Computed values

Q: What does r²SCAN give for TiO2 in Fd-3m?
A: The E_f is -3.13 eV per atom.
As measured, TiO2 (P42/mnm) has a formation enthalpy of -943.9 kJ/mol (298 K, CODATA review of thermochemical data).

Q: What does PET-OMat-S (machine-learned potential) give for MoGeSi in Fdd2?
A: The wavenumber of the lowest-lying optical phonon at the Brillouin zone centre (negative if imaginary) is 121.0 cm⁻¹.

Task: estimate the r²SCAN result for δ3-MoN.
Answer: ρ 9.09 g/cc, cohesive energy 5.72 eV per atom and D(E_F) 0.338 per eV per atom
In the lab, MoN (hexagonal) shows a density of 9.18 g/cm³ (theoretical density).

Q: What does PBE give for rock-salt SeY in Fm-3m (remark: without LO-TO splitting)?
A: The highest optical phonon frequency at Γ is 200 cm⁻¹.

Q: What does r²SCAN give for N4NbSi3 in Pm-3m (remark: without LO-TO splitting)?
A: The highest optical phonon frequency at Γ is 520 cm⁻¹.

Q: What does r²SCAN give for Th2Fe15Al2 in R-3m?
A: The total magnetic moment per atom is 1.90 μB per atom.

Task: estimate the r2SCAN+rVV10 result for ClNbO4 in C2.
Answer: calculated minimum direct band gap 2.21 eV

Q: What does PBEsol give for NSi2 in P42/mnm?
A: The atomic volume is 19.6 A^3/atom.

Q: What does r²SCAN give for BiPd in P63/mmc?
A: The ρ is 11.58 g/cc and the signed distance to the hull of all other phases (positive above) is -45 meV/atom.
When it is measured, the density is 11.88 g/cm³ (sobolevskite, X-ray density).

Task: estimate the PBEsol result for β-cristobalite O2Si in I-42d.
Answer: ρ 2.166 g/cc, average nearest-neighbor distance ⟨d_NN⟩ 1.621 Å, unit-cell edge length c 7.353 Å and shortest interatomic distance involving Si 1.621 Å
In experiments on O2Si (I-42d), a = 5.07, c = 7.17 Å (β-cristobalite). In experiments on O2Si (hexagonal quartz-like), the density is 2.65 g/cm³.

Q: What does PET-OMAD-S (machine-learned potential) give for GaN2Y in P-4m2?
A: The wavenumber of the lowest-lying optical phonon at the Brillouin zone centre (negative if imaginary) is 159.3 cm⁻¹.

Q: What does PBE give for Ba3V2S8 in R-3m?
A: The atomic volume is 26.6 A^3/atom.

Task: estimate the HSE06 result for Tl2(C3H6)(B12H12) in P3.
Answer: calculated E_gap 5.38 eV

Task: estimate the r2SCAN+U result for Br3I3MnTc in P1.
Answer: ρ 4.53 g/cc

Task: estimate the rev-vdW-DF2 result for GeAsF7 in P1.
Answer: ρ 3.08 g/cc

Q: What does r²SCAN give for MnOPb8 in Pmmn?
A: The ρ is 10.31 g/cc, the signed distance to the hull of all other phases (positive above) is 66 meV/atom, the cohesive energy is 3.18 eV per atom and the D(E_F) is 0.43 per eV per atom.